Calculated properties

Sc2TiO5 in Cmcm was studied in a learned potential, harmonic, at constant volume, on a structure that the potential relaxed and DFT didn't, where its lattice specific heat C_v at 298 K (harmonic phonons, ML potential) equals 146.4 J/(mol K).
SrAgAl in Pmma, No. 51 was studied in PET-MAD, harmonic, on a structure that the potential relaxed and DFT didn't, where its upper-to-lower edge frequency ratio of the lowest phonon band gap (machine-learning potential, 1 if no gap) equals 1.07, its E_ZP (ML potential) equals 23.3 meV/atom and its vibrational entropy at 298 K by a learned potential equals 122.7 J/(mol K).
MoCoRu2 in P4/mmm, No. 123 was studied in DFT-r2SCAN, where its E_hull equals 109 meV/atom, its energy of cohesion equals 5.66 eV atom⁻¹, its DOS(E_F) equals 0.74 per eV per atom, its unenhanced Sommerfeld coefficient γ equals 6.96 mJ/(mol K²) and its crystal density equals 11.17 g/cc.
La4PdGa in C2/c, No. 15 was studied in DFT-r2SCAN, where its E_hull equals 58 meV/atom, its energy of cohesion equals 4.26 eV atom⁻¹, its DOS(E_F) equals 0.88 per eV per atom, its unenhanced Sommerfeld coefficient γ equals 12.42 mJ/(mol K²) and its crystal density equals 6.92 g/cc.
Within r2SCAN+rVV10, C6H5O2N in P-1, No. 2 is found to have a constant-volume heat capacity (Cv, 50 K) of 31 J/(mol K), a constant-volume heat capacity (Cv, 100 K) of 57 J/(mol K), a constant-volume heat capacity (Cv, 200 K) of 92 J/(mol K), a constant-volume heat capacity (Cv, 298 K) of 127 J/(mol K), a constant-volume heat capacity (Cv, 600 K) of 217 J/(mol K) and a constant-volume heat capacity (Cv, 1000 K) of 277 J/(mol K). When it is measured, the heat capacity is 146 J/(mol K) (298.15 K, differential scanning calorimetry).
Within PBEsol+DMFT, Pt3CuNi4 in Pmm2, No. 25 is found to have a Sommerfeld parameter γ of 80.88 mJ/(mol K²).
Within r2SCAN+rVV10, amorphous Si:H (66 at.% Si and 34 at.% H, mass density 2.218 g cm⁻³) (remark: a learned potential made the glass) is found to have a phonon entropy at 300 K of 1.88 k_B per atom and a ZPE of 112 meV/atom.
Within DFT-r2SCAN, lithium gallosilicate bromide sodalite (Li4Ga3Si3O12Br) is found to have a constant-volume heat capacity (Cv, 50 K) of 60 J/(mol K), a constant-volume heat capacity (Cv, 100 K) of 152 J/(mol K), a constant-volume heat capacity (Cv, 200 K) of 301 J/(mol K), a constant-volume heat capacity (Cv, 298 K) of 393 J/(mol K), a constant-volume heat capacity (Cv, 600 K) of 508 J/(mol K) and a constant-volume heat capacity (Cv, 1000 K) of 547 J/(mol K).
Mo2RhAl in Pmmm was studied in DFT-PBEsol, where its frequency of the lowest Γ-point optical mode (negative values denote imaginary frequencies) equals 97.27 cm^-1, its mean coefficient of linear thermal expansion at T = 300 K equals 7.127 ppm/K, its heat-capacity-weighted average of the mode Grüneisen parameters at 300 K equals 1.922, its C_p at 300 K equals 93.80 J/(mol K) and its third-law entropy at 298.15 K equals 113.76 J/(mol K).
Mn2Pd5Pt2 in P-1 was studied in DFT-r2SCAN, where its E_hull equals 30 meV/atom, its energy of cohesion equals 4.60 eV atom⁻¹, its DOS(E_F) equals 0.81 per eV per atom, its unenhanced Sommerfeld coefficient γ equals 17.10 mJ/(mol K²), its crystal density equals 12.77 g/cc and its ΔH_f (incl. SOC) equals -0.337 eV atom⁻¹.
Au2Sn in I4/mmm, No. 139 was studied in DFT-r2SCAN, where its E_hull equals 46 meV/atom, its energy of cohesion equals 3.41 eV atom⁻¹, its DOS(E_F) equals 0.29 per eV per atom, its unenhanced Sommerfeld coefficient γ equals 2.07 mJ/(mol K²), its crystal density equals 14.11 g/cc and its ΔH_f (incl. SOC) equals -0.034 eV atom⁻¹.
Within PBEsol+DMFT, RhCo(101) surface in I41/amd, No. 141 (13.0 Å thick film) is found to have a Sommerfeld parameter γ of 27.12 mJ/(mol K²).
ZnFeIrO6 in P-31c was studied in r2SCAN+U, where its constant-volume heat capacity (Cv, 50 K) equals 25.2 J/(mol K), its constant-volume heat capacity (Cv, 100 K) equals 66.6 J/(mol K), its constant-volume heat capacity (Cv, 200 K) equals 134.1 J/(mol K), its constant-volume heat capacity (Cv, 298 K) equals 171.0 J/(mol K), its constant-volume heat capacity (Cv, 600 K) equals 207.9 J/(mol K) and its constant-volume heat capacity (Cv, 1000 K) equals 218.7 J/(mol K).
CuTeSe in Pnma was studied in r2SCAN+rVV10, where its E_hull equals 34 meV/atom, its energy of cohesion equals 3.21 eV atom⁻¹, its DOS(E_F) equals 0.41 per eV per atom, its unenhanced Sommerfeld coefficient γ equals 2.94 mJ/(mol K²), its crystal density equals 6.79 g/cc and its ΔH_f (incl. SOC) equals -0.093 eV atom⁻¹.
Within DFT-r2SCAN, ordered W0.5Mo0.5Co3 in P-6m2, No. 187 is found to have an E_hull of 97 meV/atom, an energy of cohesion of 5.15 eV atom⁻¹, a DOS(E_F) of 0.66 per eV per atom, an unenhanced Sommerfeld coefficient γ of 6.20 mJ/(mol K²), a crystal density of 11.42 g/cc and a ΔH_f (incl. SOC) of 0.098 eV atom⁻¹.
Within PBEsol+DMFT, ScCo2Sn in P4/mmm (P4/mmm order with 33% unlike pairs) is found to have a Sommerfeld parameter γ of 9.528 mJ/(mol K²).
Within DFT-r2SCAN, Ca2PdP3 in P21/c, No. 14 is found to have an E_hull of 59 meV/atom, an energy of cohesion of 4.08 eV atom⁻¹, a DOS(E_F) of 0.36 per eV per atom, an unenhanced Sommerfeld coefficient γ of 5.10 mJ/(mol K²) and a crystal density of 3.84 g/cc.
Within PBEsol+DMFT, WV2S2Se4 in Cm, No. 8 is found to have a Sommerfeld parameter γ of 19.251 mJ/(mol K²).
ZnTeO4 in P21/c, No. 14 (element: Te) was studied in r2SCAN+rVV10, harmonic, at constant volume, where its lattice specific heat at 298 K in the harmonic approximation (r2SCAN) equals 111.0 J/(mol K).
Within DFT-r2SCAN, Li6Sr3Pb5 in Immm is found to have an E_hull of 26 meV/atom, an energy of cohesion of 2.58 eV atom⁻¹, a DOS(E_F) of 0.32 per eV per atom, an unenhanced Sommerfeld coefficient γ of 10.6 mJ/(mol K²), a crystal density of 6.12 g/cc and a ΔH_f (incl. SOC) of -0.543 eV atom⁻¹.
RbTiBr3 in P63/mmc, No. 194 (-0.8% isotropic strain within the (11-20) plane) was studied in PBEsol+DMFT, where its Sommerfeld parameter γ equals 56.45 mJ/(mol K²).
Sc4Fe2Ga5 in P2/m, No. 10 was studied in DFT-r2SCAN, where its E_hull equals 162 meV/atom, its energy of cohesion equals 3.99 eV atom⁻¹, its DOS(E_F) equals 0.65 per eV per atom, its unenhanced Sommerfeld coefficient γ equals 16.8 mJ/(mol K²) and its crystal density equals 5.50 g/cc.
MgAg2Te2 in P-3m1, No. 164 was studied in PET-OMAD-S (machine-learned potential), where its frequency of the lowest Γ-point optical mode (negative values denote imaginary frequencies) equals 66.81 cm^-1, its mean coefficient of linear thermal expansion at T = 300 K equals 19.54 ppm/K, its CTE perpendicular to c at 300 K equals 25.98 ppm/K, its c-axis coefficient of thermal expansion (CTE) at 300 K equals 6.682 ppm/K, its heat-capacity-weighted average of the mode Grüneisen parameters at 300 K equals 1.912 and its C_p at 300 K equals 125.85 J/(mol K).
Within DFT-r2SCAN, Lu2Ti2O7 (lutetium titanate) in C2/m, No. 12 is found to have a constant-volume heat capacity (Cv, 50 K) of 37 J/(mol K), a constant-volume heat capacity (Cv, 100 K) of 92 J/(mol K), a constant-volume heat capacity (Cv, 200 K) of 167 J/(mol K), a constant-volume heat capacity (Cv, 298 K) of 208 J/(mol K), a constant-volume heat capacity (Cv, 600 K) of 253 J/(mol K) and a constant-volume heat capacity (Cv, 1000 K) of 266 J/(mol K).
Within DFT-r2SCAN, Sc4SbAs2Se in P2/m, No. 10 is found to have an E_hull of 22 meV/atom, an energy of cohesion of 4.92 eV atom⁻¹, a DOS(E_F) of 0.27 per eV per atom, an unenhanced Sommerfeld coefficient γ of 5.12 mJ/(mol K²), a crystal density of 5.07 g/cc and a ΔH_f (incl. SOC) of -1.552 eV atom⁻¹.
BaPd4SbAs2 in P4/mmm, No. 123 was studied in DFT-r2SCAN, where its E_hull equals 56 meV/atom, its energy of cohesion equals 3.99 eV atom⁻¹, its DOS(E_F) equals 0.47 per eV per atom, its unenhanced Sommerfeld coefficient γ equals 8.80 mJ/(mol K²), its crystal density equals 8.44 g/cc and its ΔH_f (incl. SOC) equals -0.644 eV atom⁻¹.
La5HgTe4 in I4/m, No. 87 was studied in r2SCAN+rVV10, where its E_hull equals 0.0 meV/atom, its energy of cohesion equals 4.79 eV atom⁻¹, its DOS(E_F) equals 0.51 per eV per atom, its unenhanced Sommerfeld coefficient γ equals 12.0 mJ/(mol K²), its crystal density equals 6.94 g/cc and its ΔH_f (incl. SOC) equals -1.615 eV atom⁻¹.
litidionite (KNaCuSi4O10) was studied in DFT-r2SCAN, where its vibrational entropy at 50 K equals 26 J/(mol K), its vibrational entropy at 100 K equals 85 J/(mol K), its vibrational entropy at 200 K equals 206 J/(mol K), its vibrational entropy at 298 K equals 306 J/(mol K), its vibrational entropy at 600 K equals 537 J/(mol K) and its vibrational entropy at 1000 K equals 734 J/(mol K).
Within DFT-r2SCAN, Sc2Pt2Au in P4/mbm is found to have an E_hull of 40 meV/atom, an energy of cohesion of 5.68 eV atom⁻¹, a DOS(E_F) of 0.66 per eV per atom, an unenhanced Sommerfeld coefficient γ of 7.70 mJ/(mol K²), a crystal density of 12.28 g/cc and a ΔH_f (incl. SOC) of -1.097 eV atom⁻¹.
Within DFT-r2SCAN, ErAgPb in P-62m, No. 189 (remark: 4f levels left out) is found to have an E_hull of 23 meV/atom, a DOS(E_F) of 0.13 per eV per atom, an unenhanced Sommerfeld coefficient γ of 0.90 mJ/(mol K²), a crystal density of 11.13 g/cc and a ΔH_f (incl. SOC) of -0.465 eV atom⁻¹.
Ba2NiGe in R3m, No. 160 (using the Ba2PdGe cell parameters) was studied in PBEsol+DMFT, where its Sommerfeld parameter γ equals 6.316 mJ/(mol K²).
Within r2SCAN+U, Ca2BiCrO6 in P21/m is found to have a constant-volume heat capacity (Cv, 50 K) of 27 J/(mol K), a constant-volume heat capacity (Cv, 100 K) of 82 J/(mol K), a constant-volume heat capacity (Cv, 200 K) of 162 J/(mol K), a constant-volume heat capacity (Cv, 298 K) of 200 J/(mol K), a constant-volume heat capacity (Cv, 600 K) of 235 J/(mol K) and a constant-volume heat capacity (Cv, 1000 K) of 244 J/(mol K).